r2SCAN run on orthorhombic Hf4O (No. 43) finished: unscreened plasma energy of free electrons = 3.04 eV, least unscreened plasma energy over polarisations = 2.41 eV, lowest plasmon = 15.43 eV, sunlight absorbed by an opaque piece = 46 %, daylight through a 10 nm film = 21 %, width of hyperbolic range = 0.00 eV
r2SCAN run on monoclinic Ge5Se6 (No. 12) finished: net moment = 0.00 μB per atom
r2SCAN run on tetragonal Sr5Ga2As (No. 140) finished: states at the Fermi level = 0.42 per eV per atom
r2SCAN+rVV10 run on Fm-3m Pt(111) on R-3m B6O(0001) (remark: this method failed a lab check: work of separation) finished: work of separation = 4.71 J/m²
r2SCAN+U run on monoclinic Rb4PuF10 (No. 12) finished: mean Bader charge (Rb) = 0.92 e, mean Bader charge (Pu) = 2.98 e, mean Bader charge (F) = -0.67 e
r2SCAN+rVV10 shifted to the HSE06 gap run on orthorhombic KAuSe (No. 63) finished: refractive index at 589 nm (along a) = 2.13, refractive index at 589 nm (along b) = 2.51, refractive index at 589 nm (along c) = 2.61
r2SCAN run on KLiSe (P4/nmm), neutral Se vacancy, Se-rich finished: unrelaxed formation energy = 5.09 eV, change of net moment = 0.0 μB
r2SCAN run on orthorhombic Fe3Co3Ni2 (No. 71) finished: width of hyperbolic range = 0.00 eV, mean interband ε2 from 800 to 2500 nm = 26
RPBE run on cobaltite (cobalt arsenic sulfide), (100) slab (remark: on (100), C nearest to Co, O to As) finished: barrier to splitting gaseous CO2 in RPBE = 1.414 eV
rSCAN run on trigonal Al2NP (No. 156) (remark: doubtful: the gap is so narrow that the bands may be inverted) finished: mean electron mass = 0.23 electron masses
r2SCAN+rVV10 shifted to the HSE06 gap run on monoclinic lithium tellurite (No. 15) finished: onset of direct absorption at 1 per μm = 4.92 eV, calculated onset above band gap = 0.17 eV, onset of direct absorption at 10 per μm = 4.93 eV, direct absorption at 589 nm = 0.00 per μm, efficiency of an ideal solar cell 0.5 μm thick by direct absorption = 0.0 %
r2SCAN with HSE06 band edges run on crystalline Hf3WC4/amorphous HfSiO4 gate stack (remark: a learned potential made the glass; doubtful) finished: hole barrier = 4.48 eV
PBEsol run on rhombohedral ordered Cd0.6Zn0.4Te (No. 160), uniaxial strain ∥ [11-20]: +3% finished: energy relative to the unstrained cell = 3.908 meV/atom, uniaxial stress, positive in tension = 1.310 GPa
r2SCAN+rVV10 run on monoclinic TiS3(001)/rhombohedral Al2O3(11-23) interface, fit 3 finished: work of separation = 0.623 J/m², shortest distance across = 2.44 Å, interface dipole = -0.846 eV
r2SCAN run on tetragonal MgIr2Ga2 (No. 127) finished: absorption of a small sphere in water (400 to 700 nm) = 16 μm²/μm³, absorption of a small sphere in water (700 to 1350 nm) = 7.2 μm²/μm³
r2SCAN run on cubic CaSc6Se8 (No. 225) finished: reflectance (450 nm) = 29 %, reflectance (550 nm) = 15 %, reflectance (633 nm) = 6 %, reflectance (650 nm) = 5 %
GW (G₀W₀@HSE06) run on orthorhombic CuHg2AlTe4 (No. 31), uniaxial strain ∥ [100]: -3% finished: onset of strong absorption (10 per μm) = 2.181 eV, reflectance at 589 nm = 32.73 %, refractive index at 589 nm = 3.632, extinction coefficient at 589 nm = 0.376, refractive index at 193 nm = 1.791, extinction coefficient at 193 nm = 2.302
r2SCAN+rVV10 run on cubic Pd3Sn(110)/monoclinic Cu2GeSe3(010) interface finished: shortest distance across = 2.43 Å, interface dipole = -0.44 eV
r2SCAN run on monoclinic CsYMo2O8(100) surface (No. 13), outermost layer a half-occupied layer of Cs, subsurface O finished: tensile surface stress averaged over directions = -0.2 N/m
r2SCAN run on orthorhombic Ir3Ga (No. 44) finished: unscreened plasma energy of free electrons = 5.18 eV, least unscreened plasma energy over polarisations = 3.19 eV, lowest plasmon = 14.33 eV, sunlight absorbed by an opaque piece = 36 %, daylight through a 10 nm film = 14 %, width of hyperbolic range = 0.00 eV
r2SCAN+rVV10 run on hexagonal TbIrIn (No. 189) finished: elongation of the equilibrium shape = 1, flatness of the equilibrium shape = 1.05, share of the equilibrium shape on its main form of face = 48 %, mean surface energy of the equilibrium shape = 1.52 J/m², formation energy of a 5 nm particle = -0.572 eV per atom, sphericity of the equilibrium shape = 0.96
RPBE run on rock-salt calcium telluride (No. 225) finished: calculated least direct gap = 2.76 eV
r2SCAN+SOC run on tetragonal diindium tritelluride (No. 109), p-type conduction finished: highest power factor over relaxation time (with a coefficient of at least 100 microvolt per K, 300 K) = 2.7 ×10¹⁰ W/(m K² s), highest power factor over relaxation time (with a coefficient of at least 100 microvolt per K, 600 K) = 13 ×10¹⁰ W/(m K² s)
HSE06 run on rhombohedral ScAl2Ga2N5 (No. 160) finished: lowest optical phonon at the zone centre (negative if imaginary) = 80.31 cm⁻¹
r2SCAN run on orthorhombic Cm3SbO7 (No. 63) finished: nearest neighbours (Sb–O) = 1.98 Å, nearest neighbours (Cm–O) = 2.28 Å
r2SCAN run on HfTi4Fe5 (P4/mmm) finished: states at the Fermi level per eV per atom of its element (Hf 5d) = 0.16, states at the Fermi level per eV per atom of its element (Ti 3d) = 0.16, states at the Fermi level per eV per atom of its element (Fe 3d) = 0.12
HSE06 run on PbFCl-type NdSF, F_{S} (remark: further charges may be stable; 4f levels left out) finished: transition level above valence band (+1/0) = 2.13 eV, transition level below conduction band (+1/0) = 0.02 eV
r2SCAN run on c-zirconium(IV) nitride finished: elastic constant (C11) = 361 GPa, elastic constant (C12) = 109 GPa, elastic constant (C44) = 99.5 GPa
r2SCAN run on cubic BaZn3Sn4O12 (No. 204), at T = 300 K finished: lattice thermal conductivity = 6.2 W/(m K), isotopically pure lattice thermal conductivity = 6.6 W/(m K), lattice thermal conductivity in 100 nm grains = 4.5 W/(m K), lattice thermal diffusivity = 2.2 mm²/s, isochoric heat capacity = 2.77 MJ/(m³ K), heat capacity weighted anharmonic linewidth percent of frequency = 2.0
r2SCAN+rVV10 run on matlockite-type barium fluoroiodide (No. 129) finished: volume = 28.5 Å³ per atom [measured: volume = 28.74 Å³/atom (diffraction)]
r2SCAN run on ferroelectric orthorhombic hafnium dioxide, (Zr_{Hf} + Zr_{Hf}) complex finished: binding energy (positive if they attract) (Zr_Hf(0) + Zr_Hf(0) → Zr_Hf–Zr_Hf(0)) = 0.00 eV, binding energy (positive if they attract) (Zr_Hf(-1) + Zr_Hf(0) → Zr_Hf–Zr_Hf(-1)) = 0.15 eV
r2SCAN+rVV10 run on triclinic GaC5NH5I3 (No. 2) finished: energy above hull = 135 meV/atom, cohesive energy = 4.36 eV/atom, density = 3.19 g/cm³, formation energy with spin-orbit coupling = -0.195 eV/atom